Simulation summary

## ScCaSr$_{2}$Se$_{4}$ (P2/m)
r²SCAN+rVV10 results
magnetisation: 0.010 T
spin polarisation at Fermi level: 10 %

## Ru$_{2}$CsO$_{8}$ (R-3m)
HSE06 results
calculated gap of one spin: 3.74 eV

## Ag$_{3}$O (P-31m)
r2SCAN results
density: 9.24 g/cm³
energy above competing phases: -15 meV/atom
cohesive energy: 2.98 eV/atom
states at Fermi level: 0.14 per eV per atom

## HgPd$_{2}$Rb$_{2}$ (R-3m)
r²SCAN+rVV10 results
unscreened plasma energy of free electrons: 4.12 eV
least unscreened plasma energy over polarisations: 2.63 eV
lowest plasmon: 5.02 eV
plasmonic quality −ε1/ε2 at 633 nm: 0.53
sunlight absorbed by an opaque piece: 47 %
daylight through a 10 nm film: 66 %

## InPt$_{7}$Ho$_{12}$ (I4/mcm)
r2SCAN results
volume: 23.6 Å³/atom
experimental value: volume = 23.37 Å³/atom (diffraction)

## RhLi$_{2}$Ge$_{2}$ (R-3m)
r2SCAN results
field gradient Vzz (Li): -0.07 ×10²¹ V/m²
field gradient's asymmetry (Li): 0.00
quadrupole coupling size (Li): 0.069 MHz
highest NQR line (Li): 0.035 MHz
field gradient Vzz (Rh): 1.74 ×10²¹ V/m²
field gradient's asymmetry (Rh): 0.00

## MnCa$_{5}$O$_{6}$ (C2/m)
r²SCAN+U results
elastic constant (C11): 227 GPa
elastic constant (C12): 68.6 GPa
elastic constant (C13): 70.0 GPa
elastic constant (C22): 226 GPa
elastic constant (C23): 75.2 GPa
elastic constant (C33): 220 GPa

## Gd$_{2}$O$_{2}$ICl (P4mm)
r²SCAN+rVV10 results
electron density of states mass: 3.3 m_e
effective density of conduction states at 300 K: 1.5e+20 per cm³
distance to the next conduction band of its spin: 0.09 eV
distance to the conduction bottom of the other spin: 0.20 eV
hole mass: 0.88 m_e
hole density of states mass: 2.7 m_e